Values from experiment

K2Ag2SnSe4 (P2/c, 18 atoms per cell, diffraction) by measurement -> unit cell volume 499.4 Å³, or 27.74 Å³ per atom
Cu3SbSe4 (permingeatite, I-42m, Z = 2, natural mineral, minor As on Sb site) by measurement -> unit cell volume 356.1 Å³, or 22.26 Å³ per atom
ScNi2B2C (I4/mmm, Z = 2, powder) by measurement -> unit cell volume 121.6 Å³, or 10.13 Å³ per atom
Cr (bcc, Im-3m, 2 atoms per cell) by measurement -> unit cell volume 24 Å³, or 12.00 Å³ per atom
Tl5Hg2I4Br5 (I4/mcm, 64 atoms per cell, 293 K, diffraction) by measurement -> unit cell volume 2215 Å³, or 34.62 Å³ per atom
Au2InTi (Cu2AlMn type, Fm-3m, Z = 4, powder, major phase of a two-phase alloy, X-ray diffraction) by measurement -> unit cell volume 278.1 Å³, or 17.38 Å³ per atom
Bi2K (C15 (Cu2Mg type), Fd-3m, 24 atoms per cell) by measurement -> unit cell volume 857.4 Å³, or 35.72 Å³ per atom
Ni2MgSn (D0_3, Fm-3m, 16 atoms per cell) by measurement -> unit cell volume 226.6 Å³, or 14.17 Å³ per atom
SrCrO4 (P21/c, Z = 4, diffraction) by measurement -> unit cell volume 342.1 Å³, or 14.26 Å³ per atom
NaMgF3 (perovskite, Pm-3m, Z = 1, high-temperature form, above 900 C) by measurement -> unit cell volume 61.86 Å³, or 12.37 Å³ per atom
FeF2 (rutile, P42/mnm, Z = 2) by measurement -> unit cell volume 73.12 Å³, or 12.19 Å³ per atom
TiGeSb (P4/nmm, 6 atoms per cell, 295 K, diffraction) by measurement -> unit cell volume 112.6 Å³, or 18.76 Å³ per atom
C10H11BrO2 (P21, 48 atoms per cell, 100 K, diffraction) by measurement -> unit cell volume 471.6 Å³, or 9.82 Å³ per atom
Li2GaAu (F-43m, 16 atoms per cell, diffraction) by measurement -> unit cell volume 236.9 Å³, or 14.81 Å³ per atom
KGdTe4 (P4/nbm, 12 atoms per cell, diffraction) by measurement -> unit cell volume 406.2 Å³, or 33.85 Å³ per atom
H5C4N3O2 (P21, Z = 2, 296 K, diffraction) by measurement -> unit cell volume 257.3 Å³, or 9.19 Å³ per atom
YGa2 (P6/mmm, 3 atoms per cell, diffraction) by measurement -> unit cell volume 63.15 Å³, or 21.05 Å³ per atom
C3H3O5N5 (Pca21, Z = 4, 173 K, diffraction) by measurement -> unit cell volume 671.1 Å³, or 10.49 Å³ per atom
PdH (Fm-3m, Z = 4, powder, 100 K, X-ray diffraction) by measurement -> unit cell volume 68.67 Å³, or 8.58 Å³ per atom
Sr(H2O)6Cl2 (P321, 21 atoms per cell) by measurement -> unit cell volume 221.6 Å³, or 10.55 Å³ per atom
NbB2 (C32, P6/mmm, Z = 1, Nb-rich) by measurement -> unit cell volume 27.16 Å³, or 9.05 Å³ per atom
Li2GeF6 (P321, 27 atoms per cell, diffraction) by measurement -> unit cell volume 283 Å³, or 10.48 Å³ per atom
Pu5Ir3 (W5Si3 type, I4/mcm, 32 atoms per cell, approximately stoichiometric, X-ray diffraction) by measurement -> unit cell volume 694.5 Å³, or 21.70 Å³ per atom
Ce2Ni7P4 (Pmn21, 26 atoms per cell, 293 K, diffraction) by measurement -> unit cell volume 362.7 Å³, or 13.95 Å³ per atom